Computed values

1. BaPt2Se3 (P41212), lattice fixed to that of BaPt2S3: GGA-PBE calculated band gap 1.04 eV
2. beta-PdCu, (110) in-plane biaxial strain of +3%, no out-of-plane cell relaxation: GGA-PBEsol phonon-limited resistivity at 300 K 5.4 μΩ cm; vs observed: unstrained PdCu (Pm-3m): resistivity = 5.48 μΩ cm (polycrystal, 295 K, resistometry)
3. B2NP (P3m1): r²SCAN volume 8.8 Å³/atom
4. body-centered cubic Nb: GGA-PBE density 8.51 g/cm³, energy above competing phases -1 meV/atom, cohesive energy 6.99 eV/atom, states at Fermi level 1.51 per eV per atom; vs observed: density = 8.57 g/cm³ (at STP), cohesive energy = 7.71 eV per atom (heat of sublimation)
5. CsK2Cu3P2 (R-3m): HSE06 calculated least direct gap 1.99 eV
6. Rb2SiF6 (Fm-3m): r²SCAN static dielectric constant 4.7
7. W2O2Te3Se4Cl8 (Cc): r2SCAN+rVV10 density 4.69 g/cm³, energy above competing phases 2 meV/atom, cohesive energy 3.61 eV/atom
8. tetragonal BaTiO3, P = 2 GPa: rigid-ion Morse (force field) (remark: doubtful) lowest optical phonon at the zone centre (negative if imaginary) 195.2 cm⁻¹
9. K3Na3Tl2Br8 (R-3m): r2SCAN+rVV10 density 4.00 g/cm³, energy above competing phases 33 meV/atom, cohesive energy 3.04 eV/atom
10. CsCo2P2 (I4/mmm): r²SCAN volume 19.8 Å³/atom
11. ThSnAs (P4/nmm): r²SCAN formation energy -1.00 eV/atom
12. Hf3TiN4 (P4/mmm): LDA formation energy -2.12 eV/atom
13. B2 MgAu, -2.4% strain along the [001] axis, no transverse cell relaxation: GGA-PBEsol density of states within about 0.2 eV of the Fermi level 0.268 states/eV per atom, mean Fermi velocity 13.13 10⁵ m/s, Drude plasma energy (mean over directions) 8.910 eV, Drude plasma energy (in the basal plane) 8.937 eV, Drude plasma energy (along c) 8.855 eV, resistivity times mean free path, ρλ (mean over directions) 8.605 10⁻¹⁶ Ω m²
14. HS–Si–Si–OCH3 dimers at −1% strain: GGA-PBE strain and crowding energy 0.08 eV per dimer, ionisation energy 4.20 eV
15. Li2NiGe (F-43m): r2SCAN, from the optical spectrum plasma energy of the free electrons 6.83 eV
16. Cs2CuCl4 (Pnma): r²SCAN density 3.38 g/cm³, energy above competing phases 5 meV/atom, cohesive energy 3.15 eV/atom
17. Hg2SbF6 (C2/m): r2SCAN+D4 net magnetic moment 0.00 μB/atom
18. β-ZrNI, under biaxial strain of -1.5% in the (0001) plane: r2SCAN+rVV10 volume 20.6 Å³/atom
19. RbLiCd2Bi2 (P-3m1), temperature: 300: GGA-PBEsol Seebeck coefficient without doping at 300 K on which both models of scattering agree -55 μV/K
20. ZrTaTe6 (P21/m): r2SCAN+rVV10 volume 28.7 Å³/atom
21. LiSiBO4 (C2221): r²SCAN net magnetic moment 0.00 μB/atom
22. TbBiTe3 (R3m): r²SCAN electronic permittivity 13.35
23. Mg2FeBr6 (Fm-3m): GGA-PBEsol density of states within about 0.2 eV of the Fermi level 0.500 states/eV per atom, spin polarisation near the Fermi level -78.79 %, largest spin moment on one atom 0.562 μB
24. BaPrFe2Si6 (P4mm): r²SCAN (remark: 4f moments left out; the magnetic order is undecided) largest atomic moment 2.00 μB, magnetisation 0.16 T, size of the spin polarisation at Fermi level 16 %, lead of parallel spins over the best other order 1 meV per magnetic atom
25. Li2CdSiO4 (P-42m): r²SCAN bulk modulus 93 GPa
26. GaBrCl2 (C2/m): rev-vdW-DF2 density 3.10 g/cm³, energy above competing phases 13 meV/atom
27. Fe2O(AsO4) (C2/c): r2SCAN+U calculated least direct gap 1.03 eV
28. CsInSi2S6 (I4/mcm): r2SCAN+rVV10 shear modulus 7.7 GPa, Young's modulus 19.6 GPa
29. Ir2Au2Ga3Al3 (Pm), +1.6% axial strain in the [001] direction: LDA calculated band gap 0.00 eV
30. ZrSnSe4 (C2/m): r2SCAN+D3(BJ) volume 26.1 Å³/atom
31. W2IrPt (Pmm2): PET-OMAD-S (machine-learned potential) formation energy -0.28 eV/atom
32. In3P2SBr (Pmn21): HSE06 calculated least direct gap 1.82 eV